DFT results

When a H_i-H_i pair in zincblende GaP is calculated with HSE06 hybrid DFT, the total spin moment for q = 0 is 0 μ_B.

We ran HSE06+D3 on PdAl2Te4 (I4/m) and found that its calculated direct gap Eg^dir is 1.73 eV, its calculated Eg (with SOC) is 1.31 eV, its density is 5.92 g/cc and its E_compound − E_competing phases is 57 meV per atom.

When ordered KMg0.5Cd0.5As (No. 115) is calculated with r²SCAN+rVV10, the electron effective mass in the ab plane is 0.13 mₑ and the electron mass parallel to the c-axis is 0.18 mₑ.

When ZrAu4 (No. 87) is calculated with r2SCAN meta-GGA, the σ_abs/V for a small spherical nanoparticle in water at λ = 400–700 nm is 14 μm²/μm³ and the σ_abs/V for a small spherical nanoparticle in water at λ = 700–1350 nm is 3.4 μm²/μm³.

We ran r²SCAN+rVV10 on R-3c Zr3O(0001) on Pmc2_1 ScAlN2(100) [wurtzite (11-20)] (remark: this method failed a lab check: work of separation) and found that its interfacial work of separation is 3.23 J/m^2.

When CS2 (No. 137) is calculated with vdW-DF-cx, the density is 2.81 g/cc and the E_compound − E_competing phases is 667 meV per atom. In the lab, CS2 (phase not stated) shows a density of 1.5539 g/cm³ (157.5 K).

We ran r2SCAN meta-GGA on BaIn3Sn (Imm2) and found that its B0 is 40 GPa.

When TiCo6Si6 (No. 191) is calculated with r2SCAN meta-GGA, the lightness in the CIE L*a*b* color space is 70, the colour parameter a* is 2, the b* coordinate in CIELAB colour space is -1 and the CIE 1976 a,b chroma is 3.

When Ca3BiN (No. 194) (at 600 kelvin) is calculated with r²SCAN+rVV10, the percentage ratio of third-order to harmonic forces under classical thermal sampling is 21, the 4ph percentage of the scattering rate of heat-carrying modes is 18 and the Wigner coherence term as a percentage of total κL is 9.

When Cs2NaAlSb2 (Ibam) is calculated with r²SCAN+rVV10 shifted to the HSE06 gap, the calculated E_onset − Eg is 0.21 eV, the direct absorption edge (α = 10 μm⁻¹) is 2.44 eV, the absorption coefficient at 589 nm from direct transitions is 3.2 per μm and the ideal solar cell efficiency for a 0.5 μm thick absorber with direct absorption only is 20.4 %.

We ran r2SCAN meta-GGA on marcasite-type OsP2 (at 600 kelvin) and found that its median mean free path Λ of thermal energy carriers is 72 nm, its median vg of heat-carrying phonons is 3.7 km s⁻¹ and its median lifetime of heat-carrying phonons is 18 ps.

When ordered ZnGe0.5Si0.5N2 (No. 121) is calculated with r2SCAN meta-GGA, the Zn-projected ⟨ωph⟩ is 198 cm-1, the Ge-projected ⟨ωph⟩ is 275 cm-1, the Si-projected ⟨ωph⟩ is 512 cm-1 and the N-projected ⟨ωph⟩ is 617 cm-1.

We ran r²SCAN+rVV10 on ThPo2Cl2 (No. 12) and found that its DOS at the Fermi level (SOC included) is 0.27 per eV per atom.

When FeCo6Pt (No. 12) is calculated with r2SCAN meta-GGA, the saturation magnetic polarisation Js is 1.82 T and the P(EF) is -67 %.

When Sr2(CN2)F2 (No. 164) (at 300 kelvin) is calculated with r2SCAN meta-GGA, the percentage ratio of third-order to harmonic forces under classical thermal sampling is 18.

We ran HSE06 hybrid DFT on TiIr2Zn (No. 225) and found that its calculated band gap Eg is 0.00 eV.

We ran DFT (PBEsol) on Co_Al in Nb4AlC3 MAX phase (25% Co doping) and found that its density of electronic states g(E) within roughly 0.4 eV on either side of the Fermi level is 0.367 states/eV per atom, its DOS spin polarization near EF is -3.35 %, its total spin moment per cell is 0.380 μ_B and its largest local spin magnetic moment μ_spin is 0.409 μ_B.

We ran HSE06 hybrid DFT on quartz-type GeO2 and found that its high-frequency dielectric constant ε∞ is 2.83, its index of refraction is 1.68, its optical anisotropy Δn is 0.027, its reflectance R (hν < Eg) is 0.065 and its electronic polarizability is 3.69 Å³ per formula unit. Measurements on it find a refractive index of 1.735 (quartz) and a size of the birefringence of 0.04 (hexagonal). Measurements on GeO2 (P42/mnm) find an electronic permittivity of 4.1 (in the basal plane).

We ran r²SCAN+rVV10 on the (11-1) surface of Ba2GeP2 (P21/c) (ending in P over Ba) and found that its half the trace of the surface stress tensor (tensile positive) is 0.5 N/m.

We ran r²SCAN+U on CaMnO2 (No. 227) and found that its Mn 3d orbital occupancy per atom is 5.2, its barycentre of the filled part of the Mn 3d band referenced to the valence band edge Ev is -2.59 eV, its O 2p orbital occupancy per atom is 5.3 and its barycentre of the filled part of the O 2p band referenced to the valence band edge Ev is -3.01 eV.

We ran r2SCAN meta-GGA on Zr4CuInN2 (No. 187) and found that its magnitude of e²qQ/h at the In site is 450 MHz, its highest zero-field quadrupole resonance frequency of the In nuclei is 75.0 MHz, its main component Vzz of the EFG tensor at N is -0.35 ×10²¹ V/m², its EFG asymmetry (N) is 0.00, its magnitude of e²qQ/h at the N site is 0.171 MHz and its highest zero-field quadrupole resonance frequency of the N nuclei is 0.129 MHz.

We ran DFT (PBEsol) on a neutral Au vacancy (site 2 of 5) in MnAu12Ag3 (P4/mmm) (32-atom cell, from the pure elements) and found that its E_form is 0.82 eV.

When ordered Rb0.5K1.5O (No. 115) is calculated with optPBE-vdW, the conduction-band effective mass is 0.37 mₑ.

When WMo2Co2 (I4mm) is calculated with DFT (PBEsol), the calculated band gap Eg is 0.00 eV.